DFT results

GGA-PBEsol run on CoNi3Cu3 (space group I4mm) (remark: doubtful) finished: net moment = 0.44 μB per atom
r2SCAN with spin–orbit coupling run on ZrIrBi (space group F-43m, no. 216) (remark: The undoped crystal's own electrons and holes change the coefficient by 10 μV/K or more up to 10¹⁸ per cm³ at 600 K and up to 10¹⁹ at 900 K, and the second set's often at heavier doping and lower temperature too. Those values, of which some even have their sign reversed, hang on the gap, and on giving electrons and holes the same relaxation time. HSE06 gives these bands a gap of 0.77 eV) finished: undoped Seebeck coefficient with scattering by density of states (300 K) = -682 μV/K, undoped Seebeck coefficient with scattering by density of states (600 K) = -333 μV/K, undoped Seebeck coefficient with scattering by density of states (900 K) = -216 μV/K
r²SCAN run on Zn3In2Ga4 (space group Fmmm, no. 69) finished: resistivity times mean free path along worst axis = 10.5 ×10⁻¹⁶ Ω m²
r²SCAN run on thorium sesquicarbide (space group I-43d, no. 220) finished: volume = 15.7 Å³ per atom
HSE run on CoTcCl6 (space group C2/m, no. 12) finished: theoretical least direct gap = 2.97 eV
HSE run on K2PbI4 (space group C2/m, no. 12) finished: density = 4.153 g/cm³, mean distance to the nearest neighbour = 3.347 Å, lattice constant a = 15.92 Å, lattice constant b = 4.668 Å, lattice constant c = 9.994 Å, β of the conventional cell = 121.4 °
HSE06 with spin–orbit coupling run on NH4CsF2 (space group Pnma, no. 62), p-type transport (remark: The holes are so heavy that they may hop rather than move in bands, which the calculation assumes) finished: Seebeck coefficient at 900 K (doping 1e+18 per cm³) = 879 μV/K, Seebeck coefficient at 900 K (doping 1e+19 per cm³) = 680 μV/K, Seebeck coefficient at 900 K (doping 1e+20 per cm³) = 482 μV/K, Seebeck coefficient at 900 K (doping 1e+21 per cm³) = 286 μV/K
GGA-PBEsol run on Zr2N2Te (space group Immm, no. 71), +3% (001) biaxial strain finished: median energy of the optical transitions = 3.477 eV, energy relative to the unstrained cell = 24.48 meV/atom, mean in-plane stress, positive in tension = 6.713 GPa
r2SCAN+rVV10 run on non-crystalline TaNbGeOx (Ta:Nb:Ge = 52:41:7) (remark: a learned potential made the glass) finished: harmonic heat capacity (500 K) = 0.429 J/(g K), harmonic heat capacity (600 K) = 0.445 J/(g K)
r²SCAN run on BaLaPt2Zn2 (space group P-3m1, no. 164), (10-11) facet, terminated by half a plane of Ba over Zn finished: tensile surface stress averaged over directions = 0.8 N/m
AK13 run on Rb2MgI3Cl (space group Immm, no. 71) finished: mean electronic relative permittivity = 2.663, long-wavelength refractive index (mean over directions) = 1.632
r²SCAN run on hexagonal yttrium oxysulfide (space group P-3m1, no. 164), at 300 kelvin finished: frequency below which heat is carried in 100 nm grains (50%) = 117 cm-1, frequency below which heat is carried in 100 nm grains (90%) = 227 cm-1
GGA-PBEsol run on NiPtBi3 (space group P21/m), -0.75% uniaxial strain along [001] finished: density of states within about 0.2 eV of the Fermi level = 0.523 states/eV per atom, energy relative to the unstrained cell = 0.269 meV/atom, uniaxial stress, positive in tension = -0.345 GPa
r2SCAN+rVV10 run on La2GeTe (space group Pmmn, no. 59) finished: volume = 32.5 Å³ per atom
r²SCAN run on Ba3CaP2Br2 (space group Cm, no. 8) finished: density = 3.99 g/cm³, energy above competing phases = 26 meV/atom, cohesive energy = 4.02 eV/atom
r²SCAN run on ZrRu2TaN4 (space group P2/m, no. 10) finished: mean distance from the Ru site to its 6 nearest neighbours = 2.185 Å
r2SCAN+U run on Ba7CoV6O21Cl4 (space group Cmcm, no. 63) finished: energy of formation = -2.83 eV per atom
GGA-PBEsol run on zircon (ZrSiO4) finished: elastic constant C44 = 103.9 GPa, Poisson's ratio (Hill average) = 0.300, longitudinal speed of sound in a polycrystal = 8.752 km/s, transverse speed of sound in a polycrystal = 4.675 km/s, elastic Debye temperature = 700.9 K [experiment: C44 = 113.1 GPa (single crystal, 295 K, adiabatic), Poisson's ratio = 0.25 (zircon, 298 K), longitudinal speed of sound = 8.935 km/s (zircon, single crystal, 298 K, Hill average from single-crystal elastic constants, ultrasonic pulse), transverse speed of sound = 4.828 km/s (zircon, single crystal, 298 K, Hill average from single-crystal elastic constants, ultrasonic pulse), Debye temperature = 725 K (zircon, from elastic constants)]
r2SCAN+rVV10 run on cubic C(100) grown on orthorhombic Bi2TeO6(010) finished: shortest distance across = 1.22 Å
r2SCAN with HSE06's shift run on non-crystalline Hf-Si-O-N (cation ratio Hf:Si = 59:41, N/(N+O) = 0.33) (remark: a learned potential made the glass) finished: theoretical Tauc gap = 3.955 eV, refractive index at 633 nm = 2.063
r²SCAN run on Zr4NiGa (space group I422, no. 97), neutral nickel on the zirconium site, simulation box of 24 atoms finished: mean outward shift of the defect site's first shell of neighbours = -0.038 Å, largest shift of a host atom = 0.305 Å
r2SCAN+rVV10 run on La5Ge2P2 (space group Cmce, no. 64) finished: elastic constant (C44) = 27.9 GPa, elastic constant (C55) = 36.4 GPa, elastic constant (C66) = 12.3 GPa
r²SCAN run on TiNb3Re2B4 (space group Cmcm, no. 63), (011) facet finished: surface energy = 3.50 J/m²
HSE run on Mg2GeO4 (space group Fd-3m), Cu substituting for Ge, 12.5% Cu finished: lattice constant a = 8.257 Å, mean distance from the doped site to its 4 nearest neighbours = 1.833 Å, change in volume per atom = 0.357 %